Crystal & Symmetry & System & Theory & Remark & Result & observed \\
\hline
Pm-3m LuPd(110) on Cmc21 WP2(010) & - & - & r²SCAN+rVV10 & - & work of separation 2.18 J/m²; shortest distance across 2.37 Å; contact potential -1.49 eV & - \\
tetragonal Ag5Zn4Ga & P4/mmm, no. 123 & - & r²SCAN & - & unscreened plasma energy of free electrons 8.25 eV; least unscreened plasma energy over polarisations 7.69 eV; lowest plasmon 10.93 eV; plasmonic quality −ε1/ε2 at 633 nm 1.1; sunlight absorbed by an opaque piece 20 %; daylight through a 10 nm film 27 % & - \\
m-LaNbO4 & - & - & HSE06 & - & theoretical band gap 5.15 eV & band gap = 4.35 eV (monoclinic fergusonite, powder, UV-vis diffuse reflectance) \\
Sr2Pt2Cu & Immm & - & r²SCAN & - & bulk modulus 77 GPa & - \\
trigonal BaIrGeO6 & P312, no. 149 & (11-20)-oriented surface, 10.2 Å film & HSE06 & not the ground state & theoretical band gap 1.33 eV & - \\
orthorhombic AgCuS & Pnma, no. 62 & - & HSE06 & - & theoretical band gap 1.33 eV & AgCuS (room-temperature orthorhombic (beta), Cmc21): band gap = 0.9 eV (optical diffuse reflectance) \\
cubic CsVCl6 & F-43m, no. 216 & Ge substitutional on vanadium (Ge_{V}), 1 in 4 & HSE06 & doubtful: the run may have ended in a false, metastable or unconverged electronic or spin state & theoretical gap between filled and empty levels 0.000 eV & - \\
rhombohedral Ti2Cr3Co & R-3m, no. 166 & - & r²SCAN & - & field gradient Vzz (Ti) -1.17 ×10²¹ V/m²; field gradient's asymmetry (Ti) 0.72; quadrupole coupling size (Ti) 6.97 MHz; highest NQR line (Ti) 1.41 MHz; field gradient Vzz (Cr) -2.04 ×10²¹ V/m²; field gradient's asymmetry (Cr) 0.39 & - \\
tetragonal Hf2VO6 & P42/mnm, no. 136 & double counting: following, bands: pbesol, kelvin: 600 & PBEsol+DMFT at 600 K & - & magnetic ions' share of the states at the poorer edge of the gap by DMFT, taken as 0 if there is no gap or a wide band sets it 81 % & - \\
orthorhombic Hg3CdTe4 & Pmn21, no. 31 & - & r²SCAN+rVV10 & - & theoretical band gap with spin-orbit coupling 0.00 eV & - \\
hexagonal SrYNi2P2 & P63/mmc, no. 194 & - & r²SCAN & - & shear modulus 55.3 GPa; Young's modulus 141 GPa; Poisson ratio 0.27; density 5.39 g/cm³; hydrostatic bulk modulus 102 GPa; universal anisotropy index 0.14 & - \\
monoclinic Ba2ZnIn2 & C2/m, no. 12 & - & r²SCAN & - & interband ε2 (3 eV) 11; interband ε2 (5 eV) 3.8 & - \\
Im-3m Ta(100) on P21/c TaON(11-1) & - & - & r²SCAN+rVV10 & - & shortest distance across 2.07 Å; interface dipole -0.46 eV & - \\
L12 Ni3Ge & Pm-3m & - & PBEsol & - & Poisson's ratio (Hill average) 0.303; longitudinal speed of sound in a polycrystal 6.080 km/s; transverse speed of sound in a polycrystal 3.231 km/s; elastic Debye temperature 483.9 K & - \\
rhombohedral GaAl6As5Sb2 & R3m, no. 160 & - & SCAN+rVV10 & - & hole mass (harmonic mean over directions) 0.237 m_e & - \\
rhombohedral NaNdS2 & R-3m, no. 166 & electrons in the conduction band & r²SCAN + spin-orbit coupling & - & Seebeck coefficient at 600 K (doping 1e+18 per cm³) -622 μV/K; Seebeck coefficient at 600 K (doping 1e+19 per cm³) -425 μV/K; Seebeck coefficient at 600 K (doping 1e+20 per cm³) -233 μV/K; Seebeck coefficient at 600 K (doping 1e+21 per cm³) -82 μV/K & - \\
hexagonal MgCdI2 & P63/mmc, no. 194 & - & WC & - & theoretical band gap 1.49 eV & - \\
trigonal AuCuIn2Bi4 & P3m1, no. 156 & -0.5% biaxial strain in the (0001) plane & LDA & - & density of states within about 0.2 eV of the Fermi level 0.481 states/eV per atom & - \\
In0.1875Al0.8125N/Al0.25Ga0.75N on GaN(10−10) & - & - & HSE06 + spin-orbit coupling & - & theoretical second layer's gap 3.620 eV & - \\
Ru-1212 (Sr2GdCu2RuO8) & P4/mmm, no. 123 & - & r²SCAN+U & - & largest spin moment within a sphere 6.89 μB & ordered moment = 7 μB (for Gd, along c) \\
monoclinic TiPtTe4 & P2/m, no. 10 & at 4 GPa & r²SCAN+D3(BJ) & - & volume 24.7 Å³/atom & - \\
Sr2Pd7In12 & P-6 & - & r²SCAN & - & states at the Fermi level 0.35 per eV per atom & - \\
orthorhombic LaRu2RhB2 & Cmmm, no. 65 & - & r²SCAN & - & states at the Fermi level per eV per atom of its element (La 5d) 0.28; states at the Fermi level per eV per atom of its element (La 4f) 0.080; states at the Fermi level per eV per atom of its element (Ru 4d) 0.81; states at the Fermi level per eV per atom of its element (Rh 4d) 0.34; states at the Fermi level per eV per atom of its element (B 2p) 0.17 & - \\
monoclinic AgGeNbO5 & C2/c, no. 15 & (100)-oriented surface, outermost layer O, subsurface O and AgGeNbO, from the bulk band edges & r²SCAN & - & surface electron affinity 3.71 eV & - \\
amorphous B-Si-N-H (30 at.% Si, 21 at.% N and 7 at.% H, balance B, ρ = 2.657 g/cm³) & - & - & r²SCAN+rVV10 & a learned potential made the glass & pressure 4.3 GPa & - \\
triclinic CaZrGeO5 & P-1, no. 2 & - & r²SCAN & - & percent change of axes for 1 percent of volume (a) 0.42; percent change of axes for 1 percent of volume (b) 0.17; percent change of axes for 1 percent of volume (c) 0.40 & - \\
sanmartinite (ZnWO4) & - & W vacancy (V_{W}) & r²SCAN with HSE06 band edges & further charges may be stable & unpaired electrons (charge -1) 1; unpaired electrons (charge -2) 2; unpaired electrons (charge -3) 1; unpaired electrons (charge -6) 0.00 & - \\
rhombohedral Cu2Al5 & R-3m, no. 166 & In substitutional on Al (In_{Al}) (next to 12 Al), 1 in 35 & r²SCAN & - & density of states within about 0.4 eV of the Fermi level 0.330 states/eV per atom & - \\
rock-salt AgBr & Fm-3m, no. 225 & - & r²SCAN & - & mean on site force constant (Ag) 29 N/m; mean on site force constant (Br) 41 N/m & - \\
orthorhombic MoPdPt & Pmmn, no. 59 & - & r²SCAN & - & wavelength (dip in reflectance) 580 nm; reflectance (dip in reflectance) 60 % & - \\
monoclinic InGa2AlN2As2 & Pm, no. 6 & at 2 GPa & r²SCAN & - & lowest optical phonon at the zone centre (negative if imaginary) 54.37 cm⁻¹ & - \\
orthorhombic Na2Y(CO3)F3 & Pbca, no. 61 & - & r²SCAN & - & field gradient Vzz (Y) 3.13 ×10²¹ V/m²; field gradient's asymmetry (Y) 0.64; field gradient Vzz (C) 3.00 ×10²¹ V/m²; field gradient's asymmetry (C) 0.32 & - \\